First-principles data

According to HSEsol, neutral antisite Y on the Sc sublattice (YSc) in intermetallic Mg2Y3Sc [P4/mmm] (54-atom simulation cell) has a N(E) within ~0.4 eV of E_F of 0.994 states/eV per atom. At the r²SCAN level, calcium cadmium oxide (CaCdO2) [P3_121] shows a lowest zone-centre optic mode frequency (negative when imaginary) of 41.99 1/cm, a mean electronic dielectric constant ε_∞ of 3.963, a long-wavelength index of refraction (isotropic average) of 1.991 and an extraordinary minus ordinary refractive index of 0.003. At the PET-MAD-S 1.6 (machine-learned potential) level, intermetallic Y4Ag3Zn [P4/mmm] (ε_biax = -2% in the (001) plane) shows a V/N of 23.2 Å³ per atom. At the r²SCAN level, ZrKCs2OBr5 [I4mm] (remark: without LO-TO splitting) shows a top zone-centre optical mode of 838 1/cm. According to r²SCAN, CrPt7 [Fm-3m] has a bulk modulus of 254 GPa. According to r2SCAN+rVV10, MgCd4S5 [R3m] (at 300 K) has a median phonon MFP for thermal transport of 69 nm, a median group velocity of heat-carrying phonons of 2.0 km/s and a κ-weighted median phonon relaxation time of 35 ps. According to r2SCAN with HSE06 band edges, C on the O site (CO) in α-neodymium metaborate (Wyckoff position 8f (0.1, 0.31, 0.99)) (remark: further charges may be stable; 4f levels left out) has an ε(-/0) − E_v of 3.13 eV, an E_c − ε(-/0) of 4.25 eV, an ε(2-/-) − E_v of 4.09 eV and an E_c − ε(2-/-) of 3.29 eV. At the r²SCAN level, CuO [P42/mmc] shows an upper limit of the phonon spectrum of 639 1/cm, a mean phonon frequency of 332 1/cm, a Debye temperature from the first moment of the phonon density of states of 638 K, a largest phonon DOS gap of 0 1/cm, an E_ZPE of 61.8 meV atom⁻¹ and a specific heat c_v at 298 K of 0.495 kJ/(kg K). Experiment gives CuO (C2/c) a Debye temperature of 390 K (calorimetric, low-temperature heat capacity). According to r²SCAN, the 99Ru Mössbauer spectrum of intermetallic ScHfFeRu [P4mm] has an isomer shift (IS) at the Ru site relative to Ru metal of -0.06 mm/s and an asymmetry parameter of the electric field gradient at Ru of 0.00. According to r²SCAN, copper nickel oxide (Cu2NiO2) [C2/c] has a maximum local spin magnetic moment μ_spin within a sphere of 1.47 Bohr magnetons. At the MACE-MPA-0 (machine-learned potential) level, neutral antisite Pd on the Pt sublattice (PdPt) in intermetallic MgPtPdAu [Pmmm] (pure-element reservoirs, 32-atom supercell) shows a defect formation enthalpy ΔH_f of -0.05 eV. According to isotropic Eliashberg theory in r2SCAN, intermetallic KAgCd [Imma] has a superconducting T_c within the isotropic approximation to Eliashberg theory of 0.0 K. According to r2SCAN+D3(BJ)-ATM, ordered Sc0.4In0.4Al0.2N [R3m] has an effective mass of electrons of 0.64 m_e. According to GGA-PBEsol, tin zinc sulfide (SnZn4S5) [Imm2] has a lowest zone-centre optic mode frequency (negative when imaginary) of 22.34 1/cm. According to r²SCAN, ordered Hf0.5Zr0.5Pd [Pmc2_1] has an imaginary dielectric function ε_2 (interband only) at 0.5 eV of 70, an imaginary dielectric function ε_2 (interband only) at 0.75 eV of 44, an imaginary dielectric function ε_2 (interband only) at 1 eV of 35, an imaginary dielectric function ε_2 (interband only) at 1.25 eV of 29, an imaginary dielectric function ε_2 (interband only) at 1.5 eV of 26 and an imaginary dielectric function ε_2 (interband only) at 2 eV of 19. At the HSE06 + spin-orbit coupling level, CB electrons in zinc gallium aluminum telluride (ZnGaAlTe4) [I-4] shows a Seebeck coefficient S at T = 300 K and doping concentration 1e+18 cm⁻³ of -375 μV/K, a Seebeck coefficient S at T = 300 K and doping concentration 1e+19 cm⁻³ of -188 μV/K, a Seebeck coefficient S at T = 300 K and doping concentration 1e+20 cm⁻³ of -61 μV/K and a Seebeck coefficient S at T = 300 K and doping concentration 1e+21 cm⁻³ of -35 μV/K.